Calculated properties

formula	symmetry	case	measured	method	enthalpy of formation [eV atom⁻¹]
Fe4Ge	No. 2	-	-	r²SCAN	-0.1
FeKO2	No. 61	-	formation enthalpy = -691 kJ/mol (298 K, thermochemical tables)	BLYP	-1.7
ordered W0.375Mo0.625	No. 65	-	-	r²SCAN	0.0
Ni2OSe	No. 69	-	-	HSE06	-0.5
Hg2Pb3S2Te3	No. 8	-	-	PET-OMAD-S (machine-learned potential)	-0.3
B4Co5IrSc2	No. 65	-	-	PBEsol	-0.6
YCuAg	Cmcm	-	-	HSE06	-0.2
Ge4Li4Nd3	No. 71	-	-	r²SCAN	-0.8
InPd2Ti	No. 194	-	-	PBEsol	-0.5
CoFr2O4Si	No. 36	-	-	r2SCAN+U	-2.2
Ba3AlO4F	I4/mcm	-	-	r²SCAN	-3.3
Pt2Zn	P-3m1	-	-	r²SCAN	-0.4
CuO4Pb3	No. 63	-	-	r2SCAN+rVV10	-1.1
FeInLa	No. 12	-	-	r²SCAN	-0.2
CaMg3Te4	No. 166	-	-	r2SCAN+rVV10	-1.2
Cs2SnH5F	I4mm	-	-	r²SCAN	-0.6
HfInN2	No. 123	3 + 3 superlattice	-	r²SCAN	-0.9
Ga3LaMg5	No. 63	-	-	r²SCAN	-0.3
Ag2CaF8Rh	No. 10	-	-	r²SCAN	-2.2
ordered Hf0.5Ti0.5CoCuAl	No. 115	-	-	r²SCAN	-0.4
ordered CdSe0.2S0.8	No. 160	-	-	r²SCAN	-0.8
Ba6Li2O39Ti16	No. 12	-	-	r2SCANh	-3.4
AlSe	No. 194	-	-	r²SCAN	-0.8
Ag4Au5Pt2	No. 12	-	-	r²SCAN	-0.1